First-principles data

LiCdSBr (P3m1) by HSE06 hybrid DFT → calculated min. direct gap 2.96 eV, bandgap calculated with spin–orbit coupling (SOC) 2.94 eV
CdI2-type MgI$_2$ by HSE06 hybrid DFT → calculated min. direct gap 4.74 eV
barium tungsten oxide Ba$_2$WO$_5$ (Pnma) by HSE06 hybrid DFT → calculated min. direct gap 4.33 eV, bandgap calculated with spin–orbit coupling (SOC) 4.25 eV, calculated minimum vertical band gap in the presence of SOC 4.30 eV; vs measured: band gap = 3.9 eV (powder, UV-vis diffuse reflectance)
BaNb$_2$O$_3$(AsO$_4$)$_2$ (R$\bar{3}$m) by HSE06 hybrid DFT → calculated min. direct gap 3.64 eV, bandgap calculated with spin–orbit coupling (SOC) 3.61 eV
orthorhombic OsF$_6$ by HSE06 hybrid DFT → calculated min. direct gap 1.66 eV
gold indium telluride AuInTe$_2$ (Pbcn) by r2SCAN+rVV10 → calculated min. direct gap 1.33 eV, bandgap calculated with spin–orbit coupling (SOC) 1.20 eV
C$_{10}$H$_{18}$FNO$_3$ (P2$_1$) by HSE06 hybrid DFT → calculated min. direct gap 6.64 eV, bandgap calculated with spin–orbit coupling (SOC) 6.54 eV
Sr2YbNbO6 (P21/c) by HSE06+D3 → calculated min. direct gap 4.96 eV